First electron affinity
- iron (Fe): 0.15 eV